Calculated properties

B1 ScSe, spin polarisation off by r2SCAN meta-GGA => mean atomic volume 20.4 Å^3/atom [experiment: ScSe (Fm-3m): volume = 20.09 Å³/atom (diffraction)]
Be2Zn2STe3 (Pmm2) by MS-PBEl => m_e* 0.28 m0